With PBEsol, we obtain for tetragonal Ti2SnPb3O9 (P4mm, #99) (remark: doubtful: it relaxed to a cell whose proportions differ from the given one's by over 8%) a formation enthalpy of -2.1 eV per atom. With r²SCAN, we obtain for monoclinic Ga5Al3Ca2 (Pm, #6) a formation enthalpy of -0.4 eV per atom. Calculations on La2YIn3Se6 (C2/m) with LDA (remark: doubtful: it includes the strain energy of another functional's geometry) yield a formation enthalpy of -1.3 eV per atom. With r²SCAN, we obtain for ScPd5S (P4/mmm) a formation enthalpy of -0.6 eV per atom. Calculations on tetragonal SnPdRhTi (I-4m2, #119) with r²SCAN yield a formation enthalpy of -0.7 eV per atom. Calculations on NiRh4Ir7 (P-1) with r²SCAN yield a formation enthalpy of 0.0 eV per atom. Calculations on rhombohedral CuPtSr2 (R3m, #160) with HSE06 yield a formation enthalpy of -0.5 eV per atom. With HSE06, we obtain for orthorhombic CuMgCsSe2 (Cmme, #67) a formation enthalpy of -1.1 eV per atom. With r²SCAN, we obtain for tetragonal InAg2La5 (I4/mcm, #140) a formation enthalpy of -0.3 eV per atom. With r²SCAN, we obtain for Zr5Zn4Ga (P4/mmm) a formation enthalpy of -0.4 eV per atom. With r²SCAN, we obtain for NbRu3Ga2 (P4/mmm) a formation enthalpy of -0.4 eV per atom. Calculations on tetragonal NiLa2As2 (I4/mmm, #139) with HSE06 yield a formation enthalpy of -1.2 eV per atom. Calculations on orthorhombic barium tetratitanate (Pmmn, #59) with PBE yield a formation enthalpy of -3.1 eV per atom. When IrGe (Pnma) is measured, the formation enthalpy is -66.21 kJ/mol (direct synthesis calorimetry). Calculations on monoclinic IrGe (C2/m, #12) with r²SCAN yield a formation enthalpy of -0.2 eV per atom. Calculations on trigonal Rb4SeSO6 (P3m1, #156) with SevenNet-0 (machine-learned potential) yield a formation enthalpy of -1.6 eV per atom. With PBEsol, we obtain for rhombohedral BaGeS2O8 (R-3m, #166) a formation enthalpy of -1.8 eV per atom. With r²SCAN, we obtain for orthorhombic Cu2Ba3O4Cl2 (Pmma, #51) a formation enthalpy of -2.2 eV per atom. Calculations on tetragonal CuBa2S2Br2 (I4/mmm, #139) with r²SCAN+rVV10 yield a formation enthalpy of -1.9 eV per atom. With r²SCAN+rVV10, we obtain for orthorhombic Sc3YSb4 (Cmmm, #65) a formation enthalpy of -1.2 eV per atom. With r²SCAN, we obtain for monoclinic SbP2O7 (P2_1, #4) a formation enthalpy of -2.0 eV per atom. With LDA, we obtain for monoclinic Al2In4NSb2As3 (Pm, #6) (remark: doubtful: it includes the strain energy of another functional's geometry) a formation enthalpy of -0.1 eV per atom. With r²SCAN, we obtain for rhombohedral Al3LiFr2F12 (R-3m, #166) a formation enthalpy of -3.7 eV per atom. With r²SCAN+rVV10, we obtain for rhombohedral InTlNa2I6 (R3, #146) a formation enthalpy of -0.9 eV per atom. With PET-OMat-S (machine-learned potential), we obtain for monoclinic CoNbHfSi2 (C2/m, #12) a formation enthalpy of -0.8 eV per atom. With r²SCAN, we obtain for hexagonal AlPdLa (P-6m2, #187) a formation enthalpy of -0.8 eV per atom. With rev-vdW-DF2, we obtain for rhombohedral PdPt3Te8 (R-3m, #166) a formation enthalpy of -0.3 eV per atom. Calculations on monoclinic Al3YS6 (C2/c, #15) with r²SCAN yield a formation enthalpy of -1.5 eV per atom. With r²SCAN, we obtain for orthorhombic AlPdO4 (Cmmm, #65) a formation enthalpy of -1.5 eV per atom. Calculations on rhombohedral Au4LiNa3Br8 (R-3m, #166) with HSE06 (remark: doubtful: it includes the strain energy of another functional's geometry) yield a formation enthalpy of -1.0 eV per atom. Calculations on tetragonal AlInAu2Se4 (I-4, #82) with r²SCAN+D4 yield a formation enthalpy of -0.5 eV per atom. Calculations on monoclinic MnAcCsS4 (P2_1/m, #11) with r²SCAN+rVV10 yield a formation enthalpy of -1.6 eV per atom. Calculations on Ca2TaVO6 (P-1) with r²SCAN+U yield a formation enthalpy of -3.2 eV per atom.